DFT results

| formula | space group | case | functional | remark | result | experimental value |
|---|---|---|---|---|---|---|
| NiCo$_3$O$_8$ | R$\bar{3}$m | - | r2SCAN+U+rVV10 | - | mean electron mass 4.50 m_e | - |
| AlSbO4 | P2/c | - | evGW0 | - | calculated band gap 5.39 eV | - |
| Nb3SI4Cl3 | P3m1 | - | r2SCAN+rVV10 | - | mean Bader charge (Nb) 1.51 e; mean Bader charge (S) -0.88 e; mean Bader charge (I) -0.46 e; mean Bader charge (Cl) -0.60 e | - |
| Zn$_4$Be$_3$Si$_3$O$_{13}$ | P$\bar{4}$3n | - | r2SCAN meta-GGA | - | mean linear thermal expansion at 300 K in the full quasi-harmonic approximation by r2SCAN 3.9 10⁻⁶/K; share of the positive part of the expansion at 300 K that modes with a negative Grüneisen parameter cancel, by r2SCAN 8 % | - |
| HgGa4P4Se | R3m | La on Hg's site | r2SCAN with HSE06 band edges | - | transition level above valence band (+1/-1) 1.38 eV; transition level below conduction band (+1/-1) 0.25 eV | - |
| Cd4TeSe3 | P-43m | - | r2SCAN+rVV10 and r2SCAN | - | electron Frohlich coupling 0.336; electron polaron binding 8.2 meV; electron polaron mass 0.094 m_e; hole Frohlich coupling 0.892; hole polaron binding 22 meV; hole polaron mass 0.88 m_e | - |
| Ba3LaZnWReO12 | R3m | - | r2SCAN meta-GGA | - | energy above hull 61 meV/atom; cohesive energy 5.90 eV/atom; density 7.61 g/cm³; formation energy with spin-orbit coupling -2.678 eV/atom | - |
| KCaYBr$_6$ | P$\bar{3}$1c | - | r2SCAN+rVV10 | - | mean Bader charge (K) 0.86 e; mean Bader charge (Ca) 1.56 e; mean Bader charge (Y) 2.10 e; mean Bader charge (Br) -0.75 e | - |
| Cu$_2$AlCrO$_4$ | P$\bar{3}$m1 | - | HSE06 hybrid DFT | - | electronic permittivity 5.10; refractive index 2.26; birefringence 0.275; reflectance below the gap 0.149; electronic polarisability 11.4 Å³ per formula unit | - |
| Pm-3m YZn(100) on Pnma CaTiO3(010) | - | - | r2SCAN+rVV10 | - | shortest distance across 2.26 Å; interface dipole -0.574 eV | - |
| B1 magnesium selenide | - | -2.25% uniaxial deformation along [111] | DFT (PBEsol) | without LO-TO splitting | top optical phonon 197 cm-1 | - |
| Cu$_3$As (tricopper arsenide) | Pm$\bar{3}$m | - | r2SCAN meta-GGA | - | volume 12.7 Å³/atom | Cu3As (P-3c1): volume 13.48 Å³/atom (diffraction) |